AuTlSb (#33)
functional: r2SCAN
G-modulus: 17 GPa
elastic modulus: 47 GPa

TiNi6In (P4/mmm)
functional: r2SCAN
electronic DOS at the Fermi energy: 0.64 per eV per atom

V₂AuC (#166)
functional: r2SCAN
Fermi-level DOS projected onto V 3d orbitals (per eV per V atom): 0.93
Fermi-level DOS projected onto Au 5d orbitals (per eV per Au atom): 0.12
Fermi-level DOS projected onto C 2p orbitals (per eV per C atom): 0.045

RbBe2P3O10 (C2/c), at 600 K
functional: r2SCAN
median free path of the heat carriers: 2.1 nm
median group velocity v_g of the heat carriers: 2.3 km s⁻¹
median τ_ph (heat carriers): 0.99 ps

NbWRu₆Si₄ (#139)
functional: PET-OMAD-S (machine-learned potential)
average volume per atom: 13 Å³ per atom

B2 CaPd, (110)-oriented surface, terminated by CaPd over CaPd
functional: r2SCAN
work function φ: 3.1 eV

C16H4F10N4 (P-1), at 2 GPa
functional: rVV10
average electron effective mass: 2.57 m_e

Ni2AlO4 (Fd-3m)
functional: r2SCAN
ΔE_f: -1.9 eV per atom

V₇Zn (#166)
functional: r2SCAN
mean atoms-in-molecules (AIM) charge on V: 0.12 e
mean atoms-in-molecules (AIM) charge on Zn: -0.82 e

Al2SiO5 (Pm)
functional: r2SCAN
average volume per atom: 11 Å³ per atom
measured: Al2SiO5 (P-1): volume = 9.17 Å³/atom (diffraction)

CrMnRuSn (#216)
functional: r2SCAN
average volume of chromium atoms by Bader partitioning: 12.5 Å^3
average volume of manganese atoms by Bader partitioning: 12.1 Å^3
average volume of ruthenium atoms by Bader partitioning: 19.1 Å^3
average volume of tin atoms by Bader partitioning: 18.0 Å^3

AlGaN₂ (000-1) contacted by V₃B₂
functional: r2SCAN
interface energy: 1.77 J/m^2